DFT results

SmRhBi [Pnma, no. 62] | r2SCAN meta-GGA | rigidity modulus 33.3 GPa | Young's modulus of elasticity 90.1 GPa | Poisson ratio 0.35 | calculated density 11.1 g/cm^3 | bulk modulus 101 GPa | universal anisotropy factor A_U 0.65
Ni2Si3 [P63/mmc, no. 194] | r2SCAN meta-GGA | rigidity modulus 71.0 GPa | Young's modulus of elasticity 187 GPa | Poisson ratio 0.32 | calculated density 5.22 g/cm^3 | bulk modulus 173 GPa | universal anisotropy factor A_U 1.5
cobalt phosphoselenide [Pbca, no. 61] | r2SCAN meta-GGA | rigidity modulus 113 GPa | Young's modulus of elasticity 267 GPa | Poisson ratio 0.18 | calculated density 6.35 g/cm^3 | bulk modulus 138 GPa | universal anisotropy factor A_U 0.18; vs experiment: density = 6.39 g/cm³ (pararammelsbergite type, 298 K, X-ray density)
yttrium nickel borocarbide [I4/mmm, no. 139] | GGA-PBEsol | rigidity modulus 80 GPa | Young's modulus of elasticity 211 GPa
Fe4Ni3 [P6/mmm, no. 191] | r2SCAN meta-GGA | rigidity modulus 106 GPa | Young's modulus of elasticity 267 GPa | Poisson ratio 0.26 | calculated density 8.19 g/cm^3 | bulk modulus 187 GPa | universal anisotropy factor A_U 0.59
OsGa2 [Fddd, no. 70] | r2SCAN meta-GGA | rigidity modulus 108 GPa | Young's modulus of elasticity 275 GPa
MgNiPt2 [P4/mmm] | r2SCAN meta-GGA | rigidity modulus 82 GPa | Young's modulus of elasticity 214 GPa
Hf3Pd4As4 [Pm] | r2SCAN meta-GGA | rigidity modulus 55 GPa | Young's modulus of elasticity 146 GPa
KV(HPO3)2 [Cmc21] | r2SCAN+U | rigidity modulus 29 GPa | Young's modulus of elasticity 75 GPa
BaNi2Al [Pmmn] | r2SCAN meta-GGA | rigidity modulus 21.7 GPa | Young's modulus of elasticity 57.8 GPa | Poisson ratio 0.33 | calculated density 5.50 g/cm^3 | bulk modulus 55.6 GPa | universal anisotropy factor A_U 1.4
LiBa4W2N7 [P2/c, no. 13] | r2SCAN meta-GGA | rigidity modulus 32.8 GPa | Young's modulus of elasticity 84.4 GPa | Poisson ratio 0.29 | calculated density 6.53 g/cm^3 | bulk modulus 63.5 GPa | universal anisotropy factor A_U 0.61
NbV14W [Cmmm, no. 65] | r2SCAN meta-GGA | rigidity modulus 48.9 GPa | Young's modulus of elasticity 133 GPa | Poisson ratio 0.36 | calculated density 7.37 g/cm^3 | bulk modulus 158 GPa | universal anisotropy factor A_U 0.72
Sc5ZrCo4 [P4/mmm, no. 123] | r2SCAN meta-GGA | rigidity modulus 53 GPa
Sc3RuIr2Ge3 [Amm2, no. 38] | r2SCAN meta-GGA | rigidity modulus 92.1 GPa | Young's modulus of elasticity 234 GPa | Poisson ratio 0.27 | calculated density 9.47 g/cm^3 | bulk modulus 170 GPa | universal anisotropy factor A_U 0.11
MgIn3 [Pm-3m, no. 221] | r2SCAN meta-GGA | rigidity modulus 11.4 GPa | Young's modulus of elasticity 31.6 GPa | Poisson ratio 0.38 | calculated density 6.30 g/cm^3 | bulk modulus 45.6 GPa | universal anisotropy factor A_U 0.11
Ca4As3 [I-43d, no. 220] | r2SCAN+rVV10 | rigidity modulus 26.8 GPa | Young's modulus of elasticity 68.4 GPa | Poisson ratio 0.27 | calculated density 3.65 g/cm^3 | bulk modulus 50.5 GPa | universal anisotropy factor A_U 0.40
TaWN [P4/nmm, no. 129] | r2SCAN meta-GGA | rigidity modulus 191 GPa | Young's modulus of elasticity 484 GPa
Rh4AlGe3 [R3, no. 146] | r2SCAN meta-GGA | rigidity modulus 66 GPa | Young's modulus of elasticity 176 GPa
manganostibite (Mn7SbO8(AsO4)) | r2SCAN+U | rigidity modulus 48.0 GPa | Young's modulus of elasticity 129 GPa | Poisson ratio 0.34 | calculated density 5.01 g/cm^3 | bulk modulus 135 GPa | universal anisotropy factor A_U 0.31; vs experiment: density = 4.95 g/cm³ (manganostibite)
Sc2MnCo3 [P63/mmc, no. 194] | r2SCAN+rVV10 | rigidity modulus 43 GPa | Young's modulus of elasticity 115 GPa
CoAlBO4 [Pnma, no. 62] | r2SCAN+U | rigidity modulus 109 GPa | Young's modulus of elasticity 276 GPa
Nb5Si3B [P63/mcm, no. 193] | r2SCAN meta-GGA | rigidity modulus 136 GPa | Young's modulus of elasticity 337 GPa
Fe5Pt4 [I4/mmm] | r2SCAN meta-GGA | rigidity modulus 64.1 GPa | Young's modulus of elasticity 174 GPa | Poisson ratio 0.36 | calculated density 14.2 g/cm^3 | bulk modulus 207 GPa | universal anisotropy factor A_U 0.72
Gd3GaO [Pm-3m, no. 221] | r2SCAN meta-GGA | rigidity modulus 48 GPa | Young's modulus of elasticity 121 GPa
TiV15O24 [P1] | r2SCAN+U | rigidity modulus 92 GPa | Young's modulus of elasticity 243 GPa
CaLa2IrO6 [P21/c, no. 14] | r2SCAN meta-GGA | rigidity modulus 52.6 GPa | Young's modulus of elasticity 142 GPa | Poisson ratio 0.35 | calculated density 7.32 g/cm^3 | bulk modulus 154 GPa | universal anisotropy factor A_U 0.94
CsLa12Zn6Ge5AsO13 [Pm, no. 6] | r2SCAN meta-GGA | rigidity modulus 46 GPa | Young's modulus of elasticity 117 GPa
La2Pd4AgGe3 [P-4m2, no. 115] | r2SCAN meta-GGA | rigidity modulus 23.3 GPa | Young's modulus of elasticity 65.4 GPa | Poisson ratio 0.40 | calculated density 8.62 g/cm^3 | bulk modulus 113 GPa | universal anisotropy factor A_U 1.7
scheelite-type yttrium orthovanadate | r2SCAN meta-GGA | rigidity modulus 64.4 GPa | Young's modulus of elasticity 170 GPa | Poisson ratio 0.32 | calculated density 4.78 g/cm^3 | bulk modulus 155 GPa | universal anisotropy factor A_U 0.38; vs experiment: bulk modulus = 138 GPa (powder, high-pressure XRD); YVO4 (I41/amd): Young's modulus = 133 GPa, Poisson's ratio = 0.33 (single crystal, Nd-doped), density = 4.22 g/cm³ (298 K)
V3Mn4Co [P4/mmm] | r2SCAN meta-GGA | rigidity modulus 89.8 GPa | Young's modulus of elasticity 214 GPa | Poisson ratio 0.19 | calculated density 7.04 g/cm^3 | bulk modulus 114 GPa | universal anisotropy factor A_U 0.01
Mn6Co5Ge [Cmmm, no. 65] | r2SCAN meta-GGA | rigidity modulus 100 GPa | Young's modulus of elasticity 227 GPa
C9H10NO12Tb [P-1, no. 2] | r2SCAN+rVV10 | rigidity modulus 12.8 GPa | Young's modulus of elasticity 33.4 GPa | Poisson ratio 0.31 | calculated density 2.49 g/cm^3 | bulk modulus 24.5 GPa | universal anisotropy factor A_U 3.8